First-principles data

TlBa2Cu2AmO7 (Pmm2) was studied in r2SCAN+U, where its Cu 3d electron count per atom (filled states) equals 9.3, its centroid of the occupied Cu 3d PDOS (E_F = 0) equals -4.70 eV, its Am 6d electron count per atom (filled states) equals 1.2, its centroid of the occupied Am 6d PDOS (E_F = 0) equals -4.63 eV, its Am 5f electron count per atom (filled states) equals 6.2 and its centroid of the occupied Am 5f PDOS (E_F = 0) equals -0.80 eV.
Within HSE06 + SOC, SiTe2 (I-42d) is found to have a carrier concentration n = p in the undoped material at 900 K of 1.3e+16 per cm³.
Within r2SCAN, BaMn4O8 (I4/m) is found to have a bulk modulus of 176 GPa.
Within PBE0, Si on Ga's site next to Si on Ga's site in β-Ga2O3 (C2/m) is found to have a binding energy of the complex for (Si(Ga)–Si(Ga))•• formed from Si(Ga)• + Si(Ga)• (energy cost of separating the pair) of -0.30 eV.
Within r2SCAN0, rock-salt NaF is found to have an atomic volume of 11.9 Å³/atom. When it is measured, the volume is 12.44 Å³/atom (303 K, diffraction).
Within r2SCAN+U shifted to the HSE06 gap, Fe4(PO4)3(OH)3 (C2/c) is found to have a n(589 nm) at 8° from c of 1.87, an index of refraction for b-polarized light (589 nm) of 1.91 and a refractive index at 589 nm nearly normal to the bc plane of 1.91.
BeP2 (P41212) was studied in r2SCAN + SOC, where its carrier concentration n = p in the undoped material at 900 K equals 1.5e+16 per cm³.
HfTa4Fe5 (P4/mmm) was studied in r2SCAN, where its reflectivity (450 nm) equals 53 %, its reflectivity (550 nm) equals 53 %, its reflectivity (633 nm) equals 53 % and its reflectivity (650 nm) equals 53 %.
BaAu4Al8Si (P4mm) was studied in r2SCAN, where its Bader partial charge averaged over Ba sites equals 1.21 e, its Bader partial charge averaged over Au sites equals -3.37 e, its Bader partial charge averaged over Al sites equals 1.77 e and its Bader partial charge averaged over Si sites equals -1.90 e.
Within r2SCAN, Rb2AgRhH6 (P-3m1) (remark: without LO-TO splitting) is found to have a highest Γ-point phonon frequency of 1828 cm⁻¹.
Within r2SCAN+rVV10, KNaCd2Br6 (R3) is found to have a Bader partial charge averaged over K sites of 0.85 e, a Bader partial charge averaged over Na sites of 0.88 e, a Bader partial charge averaged over Cd sites of 1.10 e and a Bader partial charge averaged over Br sites of -0.66 e.
Co3Pt (Imm2) was studied in r2SCAN (remark: metallic, and in good metals electrons carry most of the heat), where its ratio of bulk to shear moduli (K/G) equals 2.27, its longitudinal sound velocity equals 5.33 km s⁻¹, its shear wave velocity equals 2.81 km s⁻¹, its Debye sound velocity v_D equals 3.14 km s⁻¹, its Θ_D equals 408 K and its theoretical minimum κ_L equals 1.2 W m-1 K-1.
S (P21/c) (-2.4% uniaxial strain along [001]) was studied in r2SCAN+D3(BJ), where its conduction-band effective mass equals 0.80 m_0.
Within r2SCAN+rVV10, K2SmP2S7 (C2) (at 300 K) is found to have a phononic part of the thermal conductivity of 0.58 W m-1 K-1, a lattice thermal conductivity κ_l in the absence of isotopic disorder of 0.58 W m-1 K-1, a lattice thermal conductivity of a polycrystal with 100 nm grains of 0.51 W m-1 K-1, a phonon thermal diffusivity D_ph of 0.42 mm²/s, a C_V/V of 1.39 MJ/(m³ K) and an anharmonic phonon linewidth as a percentage of phonon frequency (weighted by heat capacity) of 5.5.
BaNi2As2 (C2/c) was studied in r2SCAN, where its heat of formation equals -0.73 eV atom⁻¹.
K2SrP2O7 (P21/c) was studied in r2SCAN, where its frequency of the strongest IR mode equals 1132 cm⁻¹, its infrared intensity I_IR of the strongest IR-active phonon equals 1302 km/mol, its infrared intensity sum equals 6455 km/mol and its highest polar LO phonon frequency equals 1208 cm⁻¹.
Within HSE12s, WPt4Ag3 (I4/mmm) (on the lattice of WPt4Cu3) is found to have a calculated E_g of 0.00 eV.
Within r2SCAN, Al2Se2S (Imm2) is found to have a shear modulus G of 22 GPa and a Young's modulus of 54 GPa.
Within derived from AMSET without the carriers' screening of phonons (r2SCAN's bands fitted to HSE06's, with spin-orbit coupling), and from the phonons' Boltzmann equation (r2SCAN+rVV10), CdBe2Se3 (Cmc21) (temperature: 600, bands: hse06, carriers: holes, doping: 19) is found to have a dimensionless figure of merit at 600 K, optimized over hole concentration, with the phonon thermal conductivity scaled from 300 K of 0.092.
Within r2SCAN, Mn3Fe3Co2Ni4 (P4/mmm) is found to have a bulk modulus of 171 GPa.
Mg3Ga4 (Immm) was studied in r2SCAN, where its D(E_F) equals 0.33 per eV per atom.
Within r2SCAN+U+rVV10, Rb3LiCr2Br9 (P-3m1) is found to have a N_V (300 K) of 9.7e+19 per cm³, a separation of the two highest valence bands in the VBM spin channel of 1.01 eV and an absolute VBM↑–VBM↓ separation of 1.10 eV.
Nb4NiInC2 (P-6m2) was studied in r2SCAN+rVV10, where its density of states within about 0.4 eV of the Fermi energy equals 0.470 states/eV per atom.
Ga2Hf5N3 (R-3m) was studied in r2SCAN, where its DOS at E_F with SOC equals 0.30 per eV per atom.
RhTe(10-11) deposited on SrZnO2(100), fit 2 was studied in r2SCAN+rVV10 (remark: this method failed a lab check: work of separation), where its ideal work of separation equals 1.06 J m-2.
LaGa4 (I4/mmm) was studied in r2SCAN, where its ε_1 at 633 nm equals -6.8 and its ε_2 at 633 nm equals 29.
Fr2NbCl6 (Fm-3m) was studied in r2SCAN+rVV10, where its μ_0M equals 0.042 T.
La2NiScO6 (P21/c) was studied in r2SCAN+U shifted to the HSE06 gap, where its calculated absorption onset relative to the band gap equals 0.27 eV, its photon energy hν at the 10 per micron onset of direct absorption equals 3.30 eV, its α_dir(589 nm) equals 0.00 per μm and its ideal solar cell efficiency for a 0.5 μm thick absorber with direct absorption only equals 8.5 %.
Within GW (G₀W₀@r2SCAN), Ba3Sc2S6 (I4/mmm) is found to have a calculated smallest valence-to-conduction band separation at the same k-point of 2.43 eV, a VBM quasiparticle weight Z of 0.76, a Z_CBM of 0.79, a calculated E_g^SOC of 2.43 eV and a calculated SOC-corrected minimum direct gap of 2.43 eV.
the Ta2O5(111)–W(110) interface was studied in r2SCAN+rVV10 with HSE06 band edges, where its Schottky barrier to the conduction band equals 1.09 eV. When W on Ta2O5 (amorphous) is measured, the Schottky barrier for electrons is 0.88 eV (film, effective barrier, top interface, sputtered W on Ta2O5, I-V temperature dependence).
Ti2Sn (P63/mmc) was studied in PET-OMAD-S (machine-learned potential), where its bulk modulus equals 114 GPa.
Within PBE, Mg48Si34O85(OH)62 (Pm) is found to have a unit-cell parameter a of 7.410 Å, a b of 9.339 Å, a lattice constant c of 43.914 Å and a crystallographic angle β of 91.21 degrees.